Compound	Space group	System	observed	Method	Average volume per atom [A^3/atom]
Cs2PdCl4F	Cmmm	-	-	DFT (r2SCAN)	31.3
Cs₂TlVO₄	Imm2	-	-	DFT (r2SCAN)	22.7
NiReO₄	C2/m	-	-	DFT (r2SCAN)	10.3
FeB-type TiSi	Pnma	-	-	DFT (PBEsol)	14.5
Hg₆(PF₆)Te₄F₃	R3̄	-	-	DFT (r2SCAN)	27.9
RbZnSb	P6₃/mmc	-	-	DFT (r2SCAN)	33.7
B3 zinc oxide	-	+2.4% uniaxial strain along [110]	unstrained ZnO (P63mc): volume 11.90 Å³/atom (298 K, diffraction)	DFT (r2SCAN)	11.8
strontium titanate	Cmcm	-	SrTiO3 (Pm-3m): volume 11.91 Å³/atom (diffraction)	r2SCAN+rVV10	12.2
rock-salt tantalum carbide	-	at 8 GPa	TaC (Fm-3m) at ambient pressure: volume 11.04 Å³/atom (diffraction)	PET-OMAD-S (machine-learned potential)	10.7
Pb₄B₅P₅O₂₄	C2	-	-	DFT (r2SCAN)	12.4
MgBNi3	Pm-3m	-	-	DFT (PBEsol)	11.2
LaLuZn₂	P4/mmm	-	-	DFT (r2SCAN)	23.4